Computed values

At the PET-OMat-S (machine-learned potential) level, ordered Sn0.6Ge0.4 (Imm2) (at 1 GPa) shows a frequency of the lowest Γ-point optical mode (negative values denote imaginary frequencies) of 35.45 cm^-1.
At the r2SCAN level, La3GaSn6 (Cmmm) shows a width of the hyperbolic region of 0.00 eV and an absorptive part ε2 of the interband dielectric function averaged from 800 to 2500 nm of 46.
According to HSE06 + SOC, electrons in Zn4B6O12S (I-43m) has a Seebeck coefficient at room temperature and a carrier concentration of 1e+18 cm⁻³ of -407 μV/K, a Seebeck coefficient at room temperature and a carrier concentration of 1e+19 cm⁻³ of -216 μV/K and a Seebeck coefficient at room temperature and a carrier concentration of 1e+20 cm⁻³ of -71 μV/K.
According to r2SCAN with HSE06 band edges, antisite Bi on the Ag sublattice (Bi_Ag) in AgBi2InS5 (Cmc2_1) (in the growth that favours it most) has a formation energy at the VBM for charge state +2 of -1.22 eV, a formation energy at the VBM for charge state +1 of 0.42 eV, a formation energy at the VBM for charge state 0 of 2.04 eV, a formation energy at the VBM for charge state -1 of 3.35 eV, a formation energy at the VBM for charge state -2 of 4.66 eV and a formation energy at the VBM for charge state -3 of 6.68 eV.
At the r2SCAN level, Mn5Fe3 (Cmmm) shows a bulk elastic modulus of 120 GPa.
At the r2SCAN+rVV10 level, TlInTeSe4 (I-4) shows a magnetization M of 0.00 μB per atom.
At the B1WC level, silver gallium oxide (Pna2_1) (+1% biaxial strain in the (100) plane) shows an onset of the high-absorption region (α ≥ 10/μm) of 3.499 eV, a reflectivity at 589 nm of 12.71 %, a refractive index at a wavelength of 589 nm of 2.069, an imaginary refractive index (589 nm) of 0.250, a refractive index at a wavelength of 193 nm of 1.993 and an imaginary refractive index (193 nm) of 0.571.
According to vdW-DF-C09, Rb2SeI6 (Fm-3m) has an isotropic aggregate VP of 2.593 km/s, a transverse wave speed cT in a polycrystalline solid of 1.364 km/s and a θD from the mean sound velocity of 133.6 K.
At the r2SCAN level, TlGdMo2O8 (P-3m1) shows a Curie–Weiss θ of -1.3 K.
According to r2SCAN, SLAO (I4mm) has an effective mass of electrons of 0.70 m₀.
At the r2SCAN level, a (11-2)-oriented surface of Y5Ir2O12 (C2/m) (top layer O, then IrO4) shows a magnetic moment within the atomic spheres of the uppermost Ir atoms of 0.72 Bohr magnetons.
According to r2SCAN+U, manganese(III) metaphosphate (Pccn) has a volume per atom of 12.8 Å³/atom. Experimentally, it has a volume of 12.66 Å³/atom (diffraction).
At the r2SCAN+rVV10 level, KAgSbSe3 (P2_1/m) shows a potassium electric field gradient (Vzz) of -0.82 ×10²¹ V/m², an electric field gradient asymmetry η at the potassium nucleus of 0.29, a magnitude of CQ(K) of 1.20 MHz, a maximum potassium nuclear quadrupole resonance (NQR) frequency of 0.607 MHz, a silver electric field gradient (Vzz) of 2.04 ×10²¹ V/m² and an electric field gradient asymmetry η at the silver nucleus of 0.51.
According to r2SCAN, Y15HfO24 (C2) has a Bader partial charge averaged over Y sites of 2.18 e, a Bader partial charge averaged over Hf sites of 2.67 e and a Bader partial charge averaged over O sites of -1.48 e.
At the r2SCAN level, SrBe(OH)4 (I4_1/acd) shows a Raman shift of the strongest line of 3803 cm^-1, an area percentage of the strongest Raman peak of 38, a Raman efficiency (strongest line) of 70 ×10⁻⁹ per cm per sr, a total Raman efficiency S_tot of 180 ×10⁻⁹ per cm per sr and a directionally averaged high-frequency permittivity of 2.48.
At the r2SCAN level, W3Rh5 (Amm2) shows an unscreened Drude plasma energy of 4.20 eV, a lowest of the three principal unscreened plasma energies of 3.88 eV, a lowest-energy plasmon of 10.45 eV, a solar absorptance αs (opaque) of 35 %, a luminous transmittance of a 10 nm thick film of 11 % and a width of the hyperbolic region of 0.00 eV.
At the B3LYP level, InSbF6 (C2/m) (-1.5% uniaxial strain along [100]) shows a computed min. direct gap of 5.246 eV.
At the r2SCAN+rVV10 level, Fr4HfSe4 (I-42m) shows a shortest Hf–Se bond length of 2.51 Å and a shortest Fr–Se bond length of 3.70 Å.
According to HSE06, the random-alloy phase of CdGexSi1−xAs2 (x = 0.125) (I-42d) has a computed energy gap of 1.36 eV.
According to r2SCAN+rVV10, BaAu2SnS4 (C222_1) (at 300 K) has a median free path ℓ of the phonons that carry heat of 26 nm, a median group speed of heat-conducting phonon modes of 1.4 km/s and a median lifetime of the phonons responsible for heat conduction of 15 ps.
According to Ziman's formula (on r2SCAN's electron-phonon coupling, with PBEsol's spin-orbit correction), ScNiIrSi3 (I4/mmm) has a r2SCAN phonon-limited temperature coefficient of resistivity α at room temperature with any correction for spin-orbit coupling of 0.372 % per K.
At the r2SCAN level, Al2C (P6_3/mmc) shows a magnetization M of 0.00 μB per atom.
At the PBEsol level, GeSi12C (R3m) (+0.5% biaxial strain in the (0001) plane) shows a DOS near EF (about ±0.4 eV) of 0.072 states/eV per atom, an elastic strain energy of 0.582 meV/atom and an average in-plane stress (tensile positive) of 1.026 GPa.
At the r2SCAN level, KYCu2O4 (P4/mmm) shows a vibrational Helmholtz energy A_vib at 50 K of 53 meV/atom, a vibrational Helmholtz energy A_vib at 100 K of 51 meV/atom, a vibrational Helmholtz energy A_vib at 200 K of 41 meV/atom, a vibrational Helmholtz energy A_vib at 298 K of 21 meV/atom, a vibrational Helmholtz energy A_vib at 600 K of -77 meV/atom and a vibrational Helmholtz energy A_vib at 1000 K of -264 meV/atom.
According to HSEsol, MgPd3Au2 (P-3m1) has a DOS near EF (about ±0.2 eV) of 0.167 states/eV per atom.
At the HSE06 level, TmCuGe (P6_3/mmc) shows an intrinsic Seebeck coefficient along the a axis at room temperature of -13 μV/K, an intrinsic Seebeck coefficient along the a axis at 600 K of -25 μV/K, an intrinsic Seebeck coefficient along the a axis at 900 K of -32 μV/K, an undoped c-axis Seebeck coefficient at room temperature of 3 μV/K, an undoped c-axis Seebeck coefficient at 600 K of 2 μV/K and an undoped c-axis Seebeck coefficient at 900 K of -8 μV/K.
According to r2SCAN+rVV10, Cr2SnTe5 (P3) (remark: the magnetic order is undecided) has a magnetization M of 0.22 μB per atom.
According to r2SCAN, MgRhZn (Imma) has an electronic DOS at the Fermi energy of 0.36 per eV per atom.
At the r2SCAN level, LiSrCeS3 (Pnma) shows a lithium electric field gradient (Vzz) of 0.073 ×10²¹ V/m², an electric field gradient asymmetry η at the lithium nucleus of 0.50, a magnitude of CQ(Li) of 0.071 MHz, a maximum lithium nuclear quadrupole resonance (NQR) frequency of 0.037 MHz, a strontium electric field gradient (Vzz) of -1.44 ×10²¹ V/m² and an electric field gradient asymmetry η at the strontium nucleus of 0.23.
According to v2-sregTM, ordered Hf0.5Ti0.5RuO4 (Cmmm) has a DOS near EF (about ±0.4 eV) of 0.587 states/eV per atom.
According to r2SCAN+rVV10, NbOI2Cl (C2) has a volume per atom of 29.0 Å³/atom.
According to r2SCAN+rVV10, Y2ScIn3Se6 (C2/m) has a bulk elastic modulus of 44 GPa.